Task: estimate the r2SCAN result for Na$_4$Al$_3$Ge$_3$O$_{14}$H in Cc (non-spin-polarized).
Answer: crystallographic density D$_x$ 2.84 g/cc and E$_{coh}$ 4.94 eV per atom

Q: What does r²SCAN + spin-orbit coupling give for Ag$_3$In(AsO$_4$)$_2$ in C2/m (remark: The undoped crystal's own electrons and holes change the coefficient by 10 μV/K or more up to 10¹⁸ per cm³ at 600 K and up to 10¹⁹ at 900 K, and the second set's often at heavier doping and lower temperature too. Those values, of which some even have their sign reversed, hang on the gap, and on giving electrons and holes the same relaxation time. r2SCAN usually makes a gap too narrow. HSE06 gives these bands a gap of 2.00 eV)?
A: The largest principal value of the undoped σ/τ tensor at 600 K is 0.0051 ×10¹⁸ per Ω m s, the largest principal value of the undoped σ/τ tensor at 900 K is 0.12 ×10¹⁸ per Ω m s, the σ/τ (no doping, second principal direction, T = 600 K) is 0.0046 ×10¹⁸ per Ω m s, the σ/τ (no doping, second principal direction, T = 900 K) is 0.11 ×10¹⁸ per Ω m s, the undoped electrical conductivity over relaxation time along the third principal axis at 600 K is 0.0042 ×10¹⁸ per Ω m s and the undoped electrical conductivity over relaxation time along the third principal axis at 900 K is 0.099 ×10¹⁸ per Ω m s.

Task: estimate the r2SCAN result for BaPt2S3 in P41212.
Answer: first-order pressure coefficient of the electronic gap 29.4 meV/GPa, calculated volumetric deformation potential of the energy gap -2.11 eV, calculated derivative of the smallest direct gap with respect to ln V -1.98 eV and bulk modulus (K) 71.7 GPa

Q: What does r2SCAN give for In$_2$SnGeGa$_2$Se$_6$ in Amm2 (under biaxial strain of +0.75% in the (001) plane)?
A: The distance from In to its farthest first-shell neighbor is 3.110 Å and the perpendicular strain ε$_⊥$ along the (001) normal is -1.045 %.

Q: What does EAM (force field) give for FeCoNi$_2$ in P4/mmm?
A: The elastic modulus C$_{44}$ is 109.9 GPa, the ω$_{max}$(Γ) of the simulation cell is 311.1 cm^-1, the Voigt-Reuss-Hill Poisson ratio ν$_{VRH}$ is 0.325, the longitudinal acoustic velocity (polycrystalline average) is 5.329 km/s, the transverse sound velocity v$_t$ of the polycrystalline aggregate is 2.713 km/s and the Θ$_D$ (elastic) is 405.2 K.

Task: estimate the r²SCAN+rVV10 result for Cd$_2$CP$_2$O$_6$Cl$_2$·5H$_2$O in P-1.
Answer: B/G 1.99, longitudinal wave velocity 4.03 km/s, transverse sound velocity 2.21 km/s, average speed of sound 2.46 km/s, θ$_D$ 331 K and glass limit of κ$_{lat}$ 0.96 W/(m K)

Task: estimate the r2SCAN result for Mn$_{i}$ diffusion in polar orthorhombic HfO$_2$ in Pca2$_1$ (+3 charge state, unpaired electrons: 4) (remark: r2SCAN's barrier changed by +0.44 eV from the smaller supercell to the larger, so it may not be converged in the cell's size).
Answer: [0 0 1] migration barrier 2.31 eV, upper-bound estimate of the (0 1 0) in-plane migration energy barrier 2.60 eV and upper-bound estimate of the three-dimensional migration energy barrier 3.08 eV

Q: What does r²SCAN+rVV10 give for C$_{12}$H$_8$CdN$_2$O$_3$S$_2$ in P-1?
A: The incompressibility is 21 GPa.

Task: estimate the r2SCAN result for HfFe$_4$B$_4$ in P4$_2$/nmc.
Answer: B–B nearest-neighbor distance 1.74 Å, nearest-neighbour bond length d(Fe–B) 2.01 Å and nearest-neighbour bond length d(Hf–Fe) 2.75 Å

Task: estimate the HSE06+D3 result for AgMg$_2$AlS$_4$ in Pmn2$_1$.
Answer: calculated E$_g$^dir 4.05 eV, crystallographic density D$_x$ 3.04 g/cc and decomposition energy (negative if stable) 50 meV/atom

Task: estimate the r²SCAN+rVV10 result for Cu(100) on a LaSF(101) substrate, fit 3 (remark: this method failed a lab check: work of separation).
Answer: separation work 1.21 J/m²

Task: estimate the r2SCAN result for Al$_4$NAs$_2$Sb in I-42m (at 0.5 GPa).
Answer: softest optical mode frequency at q = 0 (negative if unstable) 108.5 cm^-1, average high-frequency dielectric constant 9.490 and long-wavelength index of refraction (isotropic average) 3.081

Task: estimate the LDA result for hcp Ru in P63/mmc (+3% uniaxial strain along [0001]).
Answer: softest optical mode frequency at q = 0 (negative if unstable) 189.5 cm^-1

Task: estimate the r2SCAN result for Ni8Sn2Ge in Immm.
Answer: Ni 3d PDOS at E$_F$ (states/eV/Ni atom) 0.60, Sn 5s PDOS at E$_F$ (states/eV/Sn atom) 0.036, Sn 5p PDOS at E$_F$ (states/eV/Sn atom) 0.28, Ge 4s PDOS at E$_F$ (states/eV/Ge atom) 0.042 and Ge 4p PDOS at E$_F$ (states/eV/Ge atom) 0.27

Task: estimate the r²SCAN+U result for beta-CrPO$_4$.
Answer: net magnetic moment μ 0.0 μB/atom

Q: What does r2SCAN give for Sc$_5$Co$_4$Pt in P4/mmm?
A: The cell volume per atom is 16 Å³/atom.

Task: estimate the r2SCAN result for Ba2Cu4ThO8 in Cmmm.
Answer: maximum local moment m$_{max}$ 0.40 μB, magnetisation μ$_{0M}$ 0.00 T, Fermi-level spin polarization magnitude 0.00 % and magnetic energy difference ΔE = E$_{other}$ − E$_{FM}$ (lowest-energy other order) -18 meV per magnetic atom

Q: What does r2SCAN give for CrGe in P2$_1$3?
A: The pressure coefficient dω/dp of the highest optical phonon is 5.9 cm-1/GPa, the mode gamma of the highest-energy phonon is 1.54, the minimum phonon Gruneisen parameter with a low-frequency cutoff of 50 cm-1 is 1.4 and the incompressibility is 74 GPa.

Task: estimate the PET-OMat-S (machine-learned potential) result for NaRuFeP2 in F222 (I-4m2 order).
Answer: cell volume per atom 15 Å³/atom

Task: estimate the r²SCAN+rVV10 result for Ge$_{30}$As$_{30}$Te$_{28}$Se$_{12}$ glass (at.%) (remark: a learned potential made the glass).
Answer: mean Born effective charge (BEC) on arsenic atoms -0.05 e, mean Born effective charge (BEC) on germanium atoms 1.90 e, mean Born effective charge (BEC) on selenium atoms -1.80 e and mean Born effective charge (BEC) on tellurium atoms -1.17 e

Task: estimate the HSE06 result for an interstitial nickel atom (Ni$_{i}$) in Hf$_{16.67}$O$_{66.67}$Si$_{16.67}$ glass (site-to-site average) (remark: this method missed its lab check; a learned potential made the glass).
Answer: vertical (Franck–Condon) +2 → +1 transition level above the VBM 4.49 eV, unrelaxed charge transition level, energy below E$_{CBM}$, +2 → +1 in the +2 geometry 1.45 eV, vertical (Franck–Condon) +1 → +2 transition level above the VBM 1.35 eV, unrelaxed charge transition level, energy below E$_{CBM}$, +1 → +2 in the +1 geometry 4.59 eV, vertical (Franck–Condon) 0 → +1 transition level above the VBM 2.96 eV and unrelaxed charge transition level, energy below E$_{CBM}$, 0 → +1 in the 0 geometry 2.98 eV

Q: What does r2SCAN give for CuInSeS in R3m?
A: The real part of the relative permittivity at 633 nm is 6.0 and the imaginary part of the dielectric function at 633 nm is 4.0.

Task: estimate the r²SCAN+U result for Cs$_3$Np$_2$Cl$_9$ in R-3c.
Answer: calculated E$_g$^dir 2.88 eV and calculated electronic band gap E$_g$ with SOC included 2.79 eV

Q: What does r²SCAN+U give for Cu$_3$Ti$_2$Ta$_2$O$_{12}$ in C2/m?
A: The energy above the convex hull is 16 meV/atom, the crystallographic density D$_x$ is 6.76 g/cc and the formation energy per atom including spin-orbit coupling is -2.463 eV per atom.

Q: What does r²SCAN+rVV10 give for LuMg(100) on a Ru(10-11) substrate, fit 3?
A: The separation work is 4.23 J/m², the shortest interatomic distance across the interface is 2.56 Å and the work function of LuMg minus that of Ru is -1.82 eV.

Q: What does r²SCAN+U give for Fe3F8·2H2O in P-1?
A: The Fe RMS displacement per axis at 298 K is 0.087 Å, the O RMS displacement per axis at 298 K is 0.144 Å, the H RMS displacement per axis at 298 K is 0.193 Å and the F RMS displacement per axis at 298 K is 0.124 Å.

Q: What does LAK give for Cd$_2$Zn$_4$S$_5$Te in P3 (under biaxial strain of -4.5% in the (0001) plane)?
A: The calculated minimum direct band gap is 2.359 eV.

Q: What does HSE06 give for RbNpVCl$_6$ in P-31c?
A: The highest Np on-site moment magnitude within atom-centered spheres is 3.70 μB and the highest V on-site moment magnitude within atom-centered spheres is 2.50 μB.

When HgI (I4/mmm) is measured, the volume is 34.92 Å³/atom (150 K, diffraction).
Q: What does optB86b-vdW give for HgI in Cmme?
A: The cell volume per atom is 37 Å³/atom.

Task: estimate the r2SCAN result for AgCuIn10S16 in P-4m2.
Answer: energy above the convex hull 0.0 meV/atom, E$_{coh}$ 3.52 eV per atom and crystallographic density D$_x$ 4.82 g/cc

Q: What does r2SCAN give for a CsLuAu$_2$Sb$_2$(0001) slab in P6$_3$/mmc?
A: The workfunction is 0.9 eV.

Task: estimate the r²SCAN + spin-orbit coupling result for n-type carriers in In$_3$AlSb$_4$ in I-42m (remark: The undoped crystal's own electrons and holes change the coefficient by 10 μV/K or more up to 10¹⁸ per cm³ at 900 K, and the second set's often at heavier doping and lower temperature too. Those values hang on the gap, and on giving electrons and holes the same relaxation time. r2SCAN usually makes a gap too narrow. HSE06 gives these bands a gap of 0.64 eV).
Answer: absolute Seebeck coefficient S(T = 600 K) at doping level N = 1e+18 cm⁻³ -207 μV/K, absolute Seebeck coefficient S(T = 600 K) at doping level N = 1e+19 cm⁻³ -138 μV/K and absolute Seebeck coefficient S(T = 600 K) at doping level N = 1e+20 cm⁻³ -124 μV/K